Simulation summary

HSE06 gives Cl5InSn2 (C2/m) a calculated E_g^dir of 2.58 eV and a calculated SOC-corrected band gap of 2.54 eV.
PBEsol predicts that CuPSr (P6_3/mmc) has an average DOS within approximately ±0.2 eV of the Fermi level of 0.125 states/eV per atom, an orientationally averaged unscreened plasma frequency of 1.506 eV, a ħω_p,ab of 1.758 eV, a Drude ħω_p (c-axis component) of 0.788 eV, a ρ × λ (directional average) of 88.35 10⁻¹⁶ Ω m² and a bulk resistivity × MFP, basal plane of 68.33 10⁻¹⁶ Ω m².
r2SCAN gives orthorhombic AgTaO3 (Cmcm) a formation enthalpy of -2.23 eV/atom.
r2SCAN gives As2Co2Eu (I4/mmm) a D_calc of 8.29 g/cc, a decomposition energy ΔE_d (compound minus competing phases) of -36 meV/atom, a cohesive energy per atom of 4.13 eV/atom and a total density of states (TDOS) at E_F of 0.52 per eV per atom.
the learned potential PET-MAD, at its own relaxed structure and not DFT's predicts that B5CSc2Ta2 (Cmcm) has a volume after relaxation with a machine learning potential of 10.52 Å³ per atom, a formation energy ΔE_f with structures relaxed and evaluated by a machine-learned interatomic potential of -0.834 eV/atom and a machine-learned force field energy above the hull of competing phases at MLFF-optimised geometries of 80 meV/atom.
r²SCAN+U predicts that Co3LiMoO5 (C2/c) has a volume of 9.8 Å³ per atom.
HSE06 gives lutetium oxide chloride (P4/nmm) a volume of 18.7 Å³ per atom.
r2SCAN gives B3Rh2 (P6_3/mmc) a net magnetization of 0.00 μB per atom.
r2SCAN predicts that PuMnH8 (P4/nnc) has a net magnetization of 0.00 μB per atom.
vdW-DF-cx predicts that delafossite copper(I) gallium oxide (R-3m) has a lowest Γ-point phonon frequency excluding acoustic modes (imaginary reported as negative) of 106.7 cm-1.
at 0 K, r²SCAN+rVV10 predicts that As4K7Ta (Pmn2_1) has a maximum r_ij^S of 5.07 pm/V, a constant-strain EO figure of merit n³r in the most favorable direction of 59.6 pm/V and a largest clamped electro-optic figure of merit n³r/ε with ε along the field of 5.74 pm/V.
LDA gives GeMgO2 (R-3m) a calculated direct band gap of 1.475 eV.
r²SCAN+D4 predicts that As3OPS5 (Cm) has a D_calc of 2.86 g/cc and a decomposition energy ΔE_d (compound minus competing phases) of 53 meV/atom.
PBEsol predicts that MgGa2GeN4 (I-4) has an elastic constant C33 of 253.4 GPa, an elastic constant C44 of 136.1 GPa, a Poisson's ratio ν_H in the Hill approximation of 0.271, a polycrystalline longitudinal sound velocity of 7.552 km/s, a transverse elastic wave velocity in the polycrystal of 4.234 km/s and a θ_D^el of 621.2 K.
PBE force theorem, Monte Carlo gives Cl6MnNiRb2 (P4/mmm) (transition: Néel) a Néel temperature from the magnetic force theorem of 510 K.
PBEsol predicts that VNiSi (F-43m) has a net magnetization of 0.29 μB per atom.
PBEsol gives the As_S defect in Cu2H2OS (Pm) (biaxially strained by +0.8% in the ordered crystal's own (001) plane, 1 out of 4) a calculated gap between the highest occupied and lowest unoccupied levels of 0.000 eV.
r2SCAN predicts that C2CoTa2 (Immm) has a formation enthalpy of -0.03 eV/atom.
r2SCAN predicts that Al2Cu3LaO6 (C2/m) has an orientationally averaged effective hole mass (harmonic average) of 2.089 m_0.
HSE06 predicts that Cl5KNa4 (P6_3/mmc) has a calculated E_gap of 6.48 eV.
r²SCAN+U predicts that CsMnO4V (R-3m) has an energy of the lowest non-ferromagnetic order relative to the ferromagnetic state of -19 meV per magnetic atom.
PBEsol predicts that C15 LaMg2 has a volume of 27.3 Å³ per atom. When it is measured, the volume is 28.49 Å³/atom (295 K, diffraction).
PBE gives FeLa2NaO6 (P2_1/c) a D_calc of 5.84 g/cc, a decomposition energy ΔE_d (compound minus competing phases) of -27 meV/atom and a cohesive energy per atom of 5.74 eV/atom.
r2SCAN gives Co2FO4P (I4_1/amd) a maximum altermagnetic splitting ΔE_max of 0.56 eV, an avg. altermagnetic splitting ΔE_avg of 0.104 eV and an altermagnetic (AM) stabilisation energy ΔE = min(E_non-AM) − min(E_AM) of 5.8 meV per magnetic atom.